Calculated properties

Calculations on Cs2HgO2 (I4/mmm) with PET-OMAD-S (machine-learned potential) (remark: without LO-TO splitting) yield a highest Γ-point phonon frequency of 605 1/cm.
With r²SCAN+rVV10, we obtain for Ga2S3 (C2) (remark: without LO-TO splitting) a highest Γ-point phonon frequency of 420 1/cm. Experimentally, Ga2S3 (Cc) has a highest zone-centre phonon of 407 cm⁻¹ (powder, Raman scattering).
Calculations on MgZnSe2 (R3m) with DFT (LDA) (remark: without LO-TO splitting) yield a highest Γ-point phonon frequency of 303 1/cm.
Calculations on CsLuF4 (Cmcm) with DFT-r2SCAN (remark: without LO-TO splitting) yield a highest Γ-point phonon frequency of 483 1/cm.
Calculations on MoGeSi (Fdd2) with PET-OMat-S (machine-learned potential) (remark: without LO-TO splitting) yield a highest Γ-point phonon frequency of 364 1/cm.
Calculations on B1 lead(II) sulfide (at 3 GPa) with PET-OMAD-S (machine-learned potential) (remark: without LO-TO splitting) yield a highest Γ-point phonon frequency of 104 1/cm. Experimentally, PbS (Fm-3m) at ambient pressure has a highest zone-centre phonon of 65 cm⁻¹ (at 300 K).
Calculations on fluorite-type platinum dialuminide with PBE+rVV10L (remark: without LO-TO splitting) yield a highest Γ-point phonon frequency of 291 1/cm.
Calculations on LiSrSb (Pnma) with r²SCAN+rVV10 (remark: without LO-TO splitting) yield a highest Γ-point phonon frequency of 338 1/cm.
With DFT-PBEsol, we obtain for IrAgCu2 (P3m1) (remark: without LO-TO splitting) a highest Γ-point phonon frequency of 246 1/cm.
Calculations on indium(I) iodide (Cmcm) (at 2 GPa) with PET-OMAD-S (machine-learned potential) (remark: without LO-TO splitting) yield a highest Γ-point phonon frequency of 107 1/cm.
Calculations on TaNb3 (P4/mmm) with DFT-PBEsol (remark: without LO-TO splitting) yield a highest Γ-point phonon frequency of 216 1/cm.
With DFT-r2SCAN, we obtain for CdReCO6 (P-1) (remark: without LO-TO splitting) a highest Γ-point phonon frequency of 1642 1/cm.
With DFT-PBEsol, we obtain for RuCuAl2 (P4/mmm) (remark: without LO-TO splitting) a highest Γ-point phonon frequency of 413 1/cm.
Calculations on rock-salt cesium hydride with DFT-PBE (remark: without LO-TO splitting) yield a highest Γ-point phonon frequency of 352 1/cm.
Calculations on MoWSi4 (Cmmm) with PET-OMat-S (machine-learned potential) (remark: without LO-TO splitting) yield a highest Γ-point phonon frequency of 427 1/cm.
With r²SCAN+rVV10, we obtain for cubic cesium tin trichloride (Pm-3m) (remark: without LO-TO splitting) a highest Γ-point phonon frequency of 77 1/cm.
With PET-OMAD-S (machine-learned potential), we obtain for ZrOs (Pm-3m) (remark: without LO-TO splitting) a highest Γ-point phonon frequency of 177 1/cm.
With DFT-r2SCAN, we obtain for rock-salt scandium arsenide (+1.2% (001) biaxial strain) (remark: without LO-TO splitting) a highest Γ-point phonon frequency of 240 1/cm.
Calculations on cubic perovskite cesium cadmium fluoride with DFT-r2SCAN (remark: without LO-TO splitting) yield a highest Γ-point phonon frequency of 372 1/cm.
With DFT-PBEsol, we obtain for NbTiN2 (P-6m2) (remark: without LO-TO splitting) a highest Γ-point phonon frequency of 686 1/cm.
Calculations on NiAs-type ScTe (P63/mmc) (+1.2% uniaxial strain along [0001]) with DFT-PBEsol (remark: without LO-TO splitting) yield a highest Γ-point phonon frequency of 228 1/cm.
With DFT-PBEsol, we obtain for fluorite-type strontium chloride (at 1.5 GPa) (remark: without LO-TO splitting) a highest Γ-point phonon frequency of 192 1/cm.
With DFT-PBEsol, we obtain for SbAuPdSn (P3m1) (remark: without LO-TO splitting) a highest Γ-point phonon frequency of 187 1/cm.
Calculations on LuPd3 (Pm-3m) with DFT (LDA) (remark: without LO-TO splitting) yield a highest Γ-point phonon frequency of 190 1/cm.
Calculations on Co2GaAl (P4/mmm) (ε_biax = +1.6% in the (100) plane, all other strains zero) with DFT-PBE (remark: without LO-TO splitting) yield a highest Γ-point phonon frequency of 331 1/cm.
Calculations on thallium metaphosphate (P-42_1c) with r²SCAN+rVV10 (remark: without LO-TO splitting) yield a highest Γ-point phonon frequency of 1283 1/cm.
With DFT-PBEsol, we obtain for half-Heusler YNiSb (+3.6% (001) biaxial strain) (remark: without LO-TO splitting) a highest Γ-point phonon frequency of 204 1/cm.
With DFT-HSE06, we obtain for La3BiO6 (P-3m1) (remark: without LO-TO splitting) a highest Γ-point phonon frequency of 507 1/cm.
With DFT-PBE, we obtain for magnesium germanium nitride (R-3m) (remark: without LO-TO splitting) a highest Γ-point phonon frequency of 653 1/cm.
With DFT-r2SCAN, we obtain for Ca2TiO4 (Pbca) (remark: without LO-TO splitting) a highest Γ-point phonon frequency of 814 1/cm.
With DFT-PBEsol, we obtain for AgMo3 (P4/mmm) (remark: without LO-TO splitting) a highest Γ-point phonon frequency of 256 1/cm.
With DFT-PBEsol, we obtain for hcp cadmium metal ([0001]–[11-20] shear strain: +4.5%) (remark: without LO-TO splitting) a highest Γ-point phonon frequency of 105 1/cm.